Calculated properties

[r2SCAN] Gd3CoNi [C2/m]: magnetization M = 4.47 μB per atom [observed: net moment 4.42 μB/atom (in a field of 70 kOe, at 5 K, by magnetisation measurements, on a polycrystal)]
[r2SCAN] Ba2CuIn [Fm-3m]: calculated energy band gap = 0.00 eV
[r2SCAN] CdZr on amorphous SiO2 (remark: a learned potential made the glass): WF_eff = 3.79 eV, metal work function after separation from the dielectric = 3.71 eV, W_sep (unrelaxed) = 0.626 J/m^2
[r2SCAN] CoNi2 [Immm, No. 71]: magnetic moment at the Co site = 2.03 Bohr magnetons, magnetic moment at the Ni site = 0.75 Bohr magnetons
[r2SCAN] NaCe3GeS7 [P63, No. 173]: magnitude of C_Q(Ge) = 9.86 MHz, highest Ge NQR frequency = 1.64 MHz
[mBEEF] Mn2Fe3Al4 [P-3m1, No. 164], at 8 GPa (remark: doubtful: the cells may be in different spin or electronic states, so their differences needn't come from the stated change): density of states within about 0.2 eV of the Fermi energy = 0.561 states/eV per atom, spin polarisation in the vicinity of the Fermi level = -29.13 %, maximum local spin moment = 2.622 Bohr magnetons
[HSE06+SOC] interface of HgCdTe (Hg fraction 0.6875) with HgCdTe (Hg fraction 0.375) grown on CdTe(001): CBM of Hg0.375Cd0.625Te relative to Hg0.6875Cd0.3125Te = 0.355 eV, VBM of Hg0.6875Cd0.3125Te relative to Hg0.375Cd0.625Te = 0.143 eV, calculated band gap E_g of Hg0.6875Cd0.3125Te = 0.105 eV, calculated band gap E_g of Hg0.375Cd0.625Te = 0.603 eV
[r2SCAN] Ca12Ag6Ga [Im-3]: principal EFG component V_zz at the Ga site = 0.00 ×10²¹ V/m²
[r2SCAN+rVV10] cubic zinc selenide (100)/tetragonal PZT 50/50 (110) [perovskite (100)]: interfacial work of separation = 1.10 J/m^2, minimum atom–atom distance between film and substrate = 1.93 Å, interface dipole potential step ΔV = 0.78 eV
[PBEsol] TaIr2B4 [Immm]: density of states within about 0.2 eV of the Fermi energy = 0.183 states/eV per atom, G_H = 157.9 GPa, modulus of elasticity (Hill average) = 409.8 GPa, VRH Poisson's ratio = 0.298, longitudinal wave speed c_L in a polycrystal = 6.041 km s⁻¹, transverse wave speed c_T in a polycrystalline solid = 3.242 km s⁻¹
[r2SCAN+rVV10] Sr2PtGa [R3m, No. 160]: plasma energy = 4.15 eV, v_F,rms = 5.12 ×10⁵ m/s, ρ_0 × λ = 15.7 ×10⁻¹⁶ Ω m², lowest plasma frequency ω_p = 3.54 eV, plasma frequency along the direction where it is highest = 4.43 eV, resistivity–mean free path product along the best axis = 14.4 ×10⁻¹⁶ Ω m²
[r2SCAN+U] CoGa(BO3)2 [R-3, No. 148]: Pugh ratio (K/G) = 1.67, longitudinal acoustic velocity = 9.05 km s⁻¹, shear wave velocity = 5.22 km s⁻¹, mean acoustic wave velocity = 5.79 km s⁻¹, Debye temp. = 855 K, glass limit of κ_lat = 2.7 W/m·K
[r2SCAN+rVV10] C17H15N2O2 [Cc]: average Bader charge of C = 0.14 e, average Bader charge of H = 0.08 e, average Bader charge of O = -0.85 e, average Bader charge of N = -0.97 e
[r2SCAN] Zn3SnHg2S6 [P1, No. 1], -2.4% uniaxial strain along [100]: energy relative to the unstrained structure = 1.982 meV/atom, uniaxial stress σ (positive in tension) = -1.067 GPa
[r2SCAN] Ti5Ge [Cmcm]: cell volume per atom = 16.4 Å3/atom
[r2SCAN+rVV10] a-SiN:H (58 at.% Si, 30 at.% N and 12 at.% H, mass density 2.165 g cm⁻³) (remark: a learned potential made the glass): cell pressure = -3.7 GPa
[r2SCAN] a-Si24Ca14.1O62 (remark: a learned potential made the glass): ε(0) = 7.15
[r2SCAN+rVV10] C10H8I3N2Sb [P-1, No. 2]: VB1–VB2 splitting = 0.24 eV
[r2SCAN] PtCuAl [Imm2, No. 44]: cell volume per atom = 13.5 Å3/atom
[the study of a defect in HSE06 (with r2SCAN's lattice and size correction)] Be2PoTe [I-42d, No. 122], H interstitial defect: donor level below the CBM (HSE06) = 1.87 eV, defect acceptor ionization energy E_A − E_V calculated with HSE06 = 0.50 eV, deepest defect level from the nearest band edge (HSE06) = 0.50 eV, HSE06 formation energy of H_i⁺ at the VBM (H2 gas reference) = 1.69 eV
[PET-OMat-S (machine-learned potential)] MgSbS2Br [C2/m, No. 12]: incompressibility = 29 GPa
[r2SCAN] BiTiF6 [R-3, No. 148], +0.75% uniaxial strain along [0001]: lattice parameter a = 5.317 Å, unit-cell edge length c = 15.13 Å, density = 4.988 g/cc, mean nearest-neighbour (NN) spacing = 2.013 Å, shortest Bi–neighbor distance in the first coordination shell = 2.280 Å, first-shell Bi bond distance (max.) = 2.280 Å
[r2SCAN] HfMoP [P-62m, No. 189], (11-20) surface plane, terminated by 2 Mo, with 3 P beneath: work function Φ = 3.71 eV
[r2SCAN] Sc3CoAg [Fmmm, No. 69]: plasma energy = 2.33 eV, v_F,rms = 2.63 ×10⁵ m/s, ρ_0 × λ = 25.3 ×10⁻¹⁶ Ω m², lowest plasma frequency ω_p = 1.97 eV, plasma frequency along the direction where it is highest = 2.61 eV, resistivity–mean free path product along the best axis = 22.4 ×10⁻¹⁶ Ω m²